Calculated properties

formula, symmetry, system, method, remark, result, experiment
W2Ta, I4/mmm, -, DFT-PBE, -, cell volume per atom 17 Å^3/atom, -
Ta2NbB6, R-3m, -, DFT-PBE, -, Hill shear modulus 206.3 GPa; isotropic Young's modulus in the Voigt–Reuss–Hill (VRH) scheme 503.5 GPa; max. Γ phonon freq. (computed cell) 799.2 cm^-1; mixing enthalpy with respect to P6/mmm TaB2 and P6/mmm NbB2 -3.735 meV/atom; Hill-averaged Poisson ratio 0.220; longitudinal acoustic velocity (polycrystalline average) 7.439 km/s, -
U3CS, Cmcm, -, DFT (r2SCAN), -, calculated density 13.73 g/cm³; ΔE vs. competing phases 140 meV/atom; cohesive energy (E_coh) 6.06 eV per atom; D(EF) 1.38 per eV per atom, -
TiTaMoAl, P4mm, -, DFT-PBEsol, doubtful, mean carrier speed at the Fermi energy 2.675 10⁵ m/s; c-axis resistivity–mean free path product 18.19 10⁻¹⁶ Ω m², -
Rb2MnF5, P4/mmm, -, r2SCAN+U, -, calculated density 3.52 g/cm³, -
B1 SrTe, -, uniaxial [001] strain of -2%, GW (G0W0@PBE), -, calculated energy gap 2.6 eV, unstrained SrTe (Fm-3m): smallest direct gap 3.6 eV (optical spectroscopy)
TiNb2C3, P-3m1, -, PET-MAD-S 1.6 (machine-learned potential), -, lowest ω_opt(Γ) (< 0 if imaginary) 122.5 cm^-1, -
BN, F-43m, +1% equibiaxial strain in (111), GLLB-SC, -, me* 0.39 m₀, -